Calculated properties

- ordered Hf₀.₇₅Zr₀.₂₅SiS [I4mm], biaxially strained by +1.6% in the (100) plane: r2SCAN calculated band gap E_g 0.0 eV
- In6 S2 Se1 Te3, 2D form: HSE06@PBE calculated band gap E_g 1.9 eV
- Cr1 Mo1 O7 V1 [P-1]: r2SCAN calculated band gap E_g 2.0 eV
- ordered Zr₀.₅Ti₀.₅Se₂ [P2/m]: HSE06 calculated band gap E_g 0.4 eV
- silver indium telluride (AgInTe₂) [I-42d]: HSE06 calculated band gap E_g 0.9 eV [experimental value: band gap 1.03 eV]
- Ba1 Sb2 [Cmcm]: PBE calculated band gap E_g 0.0 eV
- quadruple perovskite LaCu₃Ru₄O₁₂: r2SCAN calculated band gap E_g 0.0 eV
- Br1 N1 O2 Rb2 [Amm2]: DD-r²SCANH with spin-orbit coupling calculated band gap E_g 7.1 eV
- Be2 Sn2 Th1 [P-3m1]: r2SCAN calculated band gap E_g 0.0 eV
- cubic lithium antimonide, under uniaxial strain of +1.6% in the [110] direction, other dimensions fixed: PBEsol calculated band gap E_g 0.6 eV [experimental value: unstrained Li3Sb (β, Fm-3m): band gap 1.25 eV]
- cubic perovskite rubidium calcium fluoride: HSE06 calculated band gap E_g 8.8 eV [experimental value: band gap 10.9 eV]
- O8 Pb1 Se2 Tl2 [R-3m]: HSE06 calculated band gap E_g 4.9 eV